Simulation summary

Task: estimate the DFT (PBEsol) result for Co₂Cu₂Ti [I4/mmm, No. 139].
Answer: electronic DOS in a window of about ±0.2 eV centered on the Fermi energy 0.893 states/eV per atom, spin polarization around the Fermi energy -39.22 % and max. atomic spin moment ms 1.587 Bohr magnetons

Task: estimate the r2SCAN meta-GGA result for Zr6MoPd [I4/mmm].
Answer: spectral extent of optical hyperbolicity 0.00 eV and ⟨ε2^inter⟩ (800–2500 nm) 52

Q: What does DFT (PBEsol) give for Ni₃Sn [P6₃/mmc, No. 194] (ε_[11̄00] = -1.2%, uniaxial)?
A: The lowest optical phonon frequency at Γ (imaginary shown as negative) is 104.4 cm^-1.

Q: What does GW (G0W0 from PBE) give for AlN₂Sc [P4̄m2, No. 115] (external pressure of 4.5 GPa)?
A: The theoretical minimum direct band gap is 4.209 eV.

Task: estimate the r2SCAN meta-GGA result for LaYCo6 [R3m].
Answer: ρλ product along the least favorable axis 28.6 ×10⁻¹⁶ Ω m² and current spin polarisation P 44 %

Q: What does DFT (PBEsol) give for AlPt₄Si₃Sr₂ [C222, No. 21]?
A: The electronic DOS in a window of about ±0.4 eV centered on the Fermi energy is 0.543 states/eV per atom.

Task: estimate the r2SCAN meta-GGA result for pyrite-type OsSe₂.
Answer: mean atomic volume 17.8 Å3/atom
Experiment gives it a volume of 17.52 Å³/atom (diffraction).

Task: estimate the r2SCAN meta-GGA result for AsBaO₆Sb [P3̄1m, No. 162].
Answer: theoretical minimum direct band gap 3.529 eV

Task: estimate the r2SCAN meta-GGA result for Ca₃N₆Pu₂Ta [C2/m, No. 12].
Answer: density of states at the Fermi energy 0.34 per eV per atom

Task: estimate the r2SCAN+D4 result for Bi3Sb2Br2F13 [Cc].
Answer: magnetic moment per atom 0.00 μ_B/atom

Q: What does r2SCAN meta-GGA give for Rb2KCrH6 [Fm-3m]?
A: The enthalpy of formation is -0.30 eV/atom.

Task: estimate the PET-OMat-S (machine-learned potential) result for CoO₆Sb₂ [P3̄1m, No. 162].
Answer: B0 120 GPa

Task: estimate the r2SCAN meta-GGA result for Ni₅TaZn₂ [I4/mmm, No. 139].
Answer: G 93.8 GPa, E 243 GPa, negative ratio of transverse to axial strain 0.30, mass density 10.7 g/cm3, bulk modulus B 200 GPa and universal anisotropy 0.84

Task: estimate the HSE06+D3(BJ) result for Hf₂S₅Te₃Zr₂ [P1, No. 1].
Answer: electronic DOS in a window of about ±0.4 eV centered on the Fermi energy 0.110 states/eV per atom

Task: estimate the HSE06+BSE result for INiO₆Rb [P312, No. 149] (external pressure of 4.5 GPa).
Answer: first bright exciton energy EX 2.791 eV and threshold energy for strong absorption (10 per micrometer) 2.641 eV

Task: estimate the r2SCAN meta-GGA result for Ca₂FeH₆Pd [Fm3̄m, No. 225].
Answer: theoretical E_gap 0.51 eV

Q: What does r2SCAN+U shifted to the HSE06 gap give for BCoO₃ [R3̄c, No. 167]?
A: The direct optical absorption onset E_onset at 1 μm⁻¹ is 3.57 eV, the theoretical absorption threshold measured from the band-gap energy is 0.32 eV, the direct optical absorption onset E_onset at 10 μm⁻¹ is 4.08 eV, the optical absorption coefficient for vertical transitions at a wavelength of 589 nm is 0.00 per μm and the ideal solar cell efficiency for a 0.5 μm thick absorber with direct absorption only is 1.2 %.

Q: What does r2SCAN meta-GGA give for GeSb₂Ti₅ [I4/mcm, No. 140]?
A: The Ti phonon band center is 214 cm^-1, the Ge phonon band center is 193 cm^-1 and the Sb phonon band center is 143 cm^-1.

Task: estimate the r2SCAN+rVV10 result for C₁₄H₁₅AlBCl₄NO₂ [P1̄, No. 2].
Answer: 2p orbital population per B atom (occupied states) 1.3, occupied B 2p band center relative to the valence band maximum -5.50 eV, 2p orbital population per C atom (occupied states) 2.8, occupied C 2p band center relative to the valence band maximum -4.92 eV, 2p orbital population per O atom (occupied states) 4.6 and occupied O 2p band center relative to the valence band maximum -5.31 eV

Task: estimate the r2SCAN meta-GGA result for Ge₂Mn₃Sc₃Si [P6̄2m, No. 189].
Answer: 4p orbital population per Ge atom (occupied states) 3.5, EF-referenced center of mass of the occupied Ge 4p partial DOS -2.91 eV, 3p orbital population per Si atom (occupied states) 3.5 and EF-referenced center of mass of the occupied Si 3p partial DOS -3.44 eV

Q: What does r2SCAN meta-GGA give for Hf₃Ir₂Y [Pmc2₁, No. 26]?
A: The EFG Vzz (Y) is 0.72 ×10²¹ V/m².

Q: What does DFT (PBEsol) give for Cr₆N₂PdPt [Fm3̄m, No. 225] (under +4.5% shear between [001] and [110]) (remark: doubtful: two programs disagree under PBEsol)?
A: The magnetic moment per atom is 0.15 μ_B/atom.

Task: estimate the r2SCAN+rVV10 result for C12H8CdN2O4S [P-421m].
Answer: K/μ 3.40, longitudinal sound velocity 5.16 km/s, shear sound velocity 2.37 km/s, vm 2.67 km/s, Debye temperature θD 347 K and lower limit of lattice thermal conductivity 1.0 W/m-K

Q: What does r2SCAN + SOC give for electrons in AgFSeSn [P4/nmm, No. 129] (remark: The undoped crystal's own electrons and holes change the coefficient by 10 μV/K or more up to 10¹⁸ per cm³ at 900 K, and the second set's often at heavier doping and lower temperature too. Those values hang on the gap, and on giving electrons and holes the same relaxation time. r2SCAN usually makes a gap too narrow. HSE06 gives these bands a gap of 1.60 eV)?
A: The S at carrier concentration 1e+18 cm⁻³ and T = 300 K is -545 uV/K, the S at carrier concentration 1e+19 cm⁻³ and T = 300 K is -356 uV/K, the S at carrier concentration 1e+20 cm⁻³ and T = 300 K is -208 uV/K and the S at carrier concentration 1e+21 cm⁻³ and T = 300 K is -71 uV/K.

Q: What does r2SCAN meta-GGA give for the (103̄) Ca₄O₉Ta₂ surface [P2₁/c, No. 14] (Ca₂Ta₂O₅ termination above O, from the bulk band edges)?
A: The conduction band minimum below the vacuum level is 1.97 eV.

Q: What does r2SCAN meta-GGA give for a dilute Cu solute in FeNbSi₂ [Pbam, No. 55]?
A: The copper heat of solution is 0.14 eV, the enthalpy of solution of Cu at saturation is 0.36 eV, the lattice volume change per dissolved copper atom is 1.7 Å³ and the heat of solution at saturation minus that from the element is 0.21 eV.

Task: estimate the DFT (PBEsol) result for SZn [P6₃mc, No. 186] (ε_[11̄00] = +2.25%, uniaxial).
Answer: theoretical E_gap 1.99 eV
Measurements on unstrained SZn (sphalerite, F-43m) find a band gap of 3.6 eV (at Γ).

Task: estimate the PET-MAD-S 1.6 (machine-learned potential) result for Ge₂MgSSe₂ [P3̄m1, No. 164].
Answer: isotropic shear modulus μ (Hill approximation) 38.46 GPa, aggregate Young's modulus Y (VRH) 95.91 GPa, elastic tensor component C11 112.0 GPa, elastic tensor component C12 35.17 GPa, elastic tensor component C13 43.23 GPa and elastic tensor component C33 100.8 GPa

Task: estimate the r2SCAN meta-GGA result for CrGe [P2₁3, No. 198] (+1% (001) biaxial strain).
Answer: theoretical E_gap 0.00 eV

Task: estimate the r2SCAN meta-GGA result for Bi₂Mg₈Sn [C2/m, No. 12].
Answer: optical reflectivity R at 450 nm 70 %, optical reflectivity R at 550 nm 68 %, optical reflectivity R at 633 nm 67 % and optical reflectivity R at 650 nm 66 %

Q: What does r2SCAN with HSE06 band edges give for a Si self-interstitial (Siᵢ) in Bi₂O₉Si₃ [P6₃/m, No. 176] (at the defect's most favorable μ limit)?
A: The formation energy (charge -3, Fermi level at VBM) is 22.19 eV.

Q: What does r2SCAN meta-GGA give for IrMo₂Ta₃ [Cmmm, No. 65]?
A: The elastic constant C44 is 100 GPa, the elastic constant C55 is 105 GPa and the elastic constant C66 is 168 GPa.